DFT results

YRhO3 (Pnma); r2SCAN; total (electronic + ionic) dielectric constant: 17
NaLi3(NH2)4 (I-4); r2SCAN; total (electronic + ionic) dielectric constant: 5
ZrSn₂F₈ (C2/m); r²SCAN and r²SCAN+rVV10; total (electronic + ionic) dielectric constant: 14
ScYS₃ (R3c); PBEsol; total (electronic + ionic) dielectric constant: 20
VMoO5 (Cm); r²SCAN+U+rVV10 and HSE06; total (electronic + ionic) dielectric constant: 14
BiSbTe₃ (R3m); r²SCAN and r²SCAN+rVV10; total (electronic + ionic) dielectric constant: 105
Si₁₉As₆H₆F₄ (P3); r2SCAN; total (electronic + ionic) dielectric constant: 8
MgFeSi₂O₆ (C2/c); r²SCAN+U and HSE06; total (electronic + ionic) dielectric constant: 7
LiAgGa₂Se₄ (I4̄2m), at the lattice parameters of LiAgGa₂S₄; r2SCAN; total (electronic + ionic) dielectric constant: 9
2H-ZnSe, uniaxially strained by +1% along [112̄0]; r2SCAN; total (electronic + ionic) dielectric constant: 9; vs experimental value: unstrained ZnSe (zincblende, F-43m): static permittivity = 9.2
In₆WO₁₂ (R3̄), +1.5% (0001) biaxial strain; r2SCAN; total (electronic + ionic) dielectric constant: 43
delafossite CuAlO₂ (R3̄m), +3% (101̄0) biaxial strain; PBEsol; total (electronic + ionic) dielectric constant: 10; vs experimental value: unstrained CuAlO2 (R-3m): static permittivity = 9.3 (single crystal, in the basal plane, infrared reflectance and fringe fit)
sulvanite Cu₃NbSe₄ (P4̄3m); r2SCAN; total (electronic + ionic) dielectric constant: 7
phenacite-type Ge₃N₄, -3% (101̄0) biaxial strain; PBEsol; total (electronic + ionic) dielectric constant: 11; vs experimental value: Ge3N4 (phase not stated): static permittivity = 6.5 (film)
Cs₂NaTlF₆ (Fm3̄m); r2SCAN; total (electronic + ionic) dielectric constant: 7
full-Heusler Fe₂TaAl (Fm3̄m); r2SCAN; total (electronic + ionic) dielectric constant: 49
PdSnSe3 (C2/m); r²SCAN and r²SCAN+rVV10; total (electronic + ionic) dielectric constant: 11
Mg2Co3O8 (P-1); r²SCAN+U and HSE06; total (electronic + ionic) dielectric constant: 12
Pr₂O₂Te (I4/mmm); r2SCAN; total (electronic + ionic) dielectric constant: 20
Si3GeO8 (P1); r2SCAN; total (electronic + ionic) dielectric constant: 4
Ca₂ZnSi₂O₇ (P4̄2₁m); PBE+D3; total (electronic + ionic) dielectric constant: 12; vs experimental value: static permittivity = 11 (polycrystal, microwave measurement)
CaGeTe₂ (Pm); PBEsol (remark: doubtful); total (electronic + ionic) dielectric constant: 37
CaCd₂P₂ (P3̄m1), under biaxial strain of +2% in the (0001) plane, other dimensions fixed; PBEsol (remark: doubtful); total (electronic + ionic) dielectric constant: 25
Ta₉VO₂₅ (I4̄); r2SCAN; total (electronic + ionic) dielectric constant: 42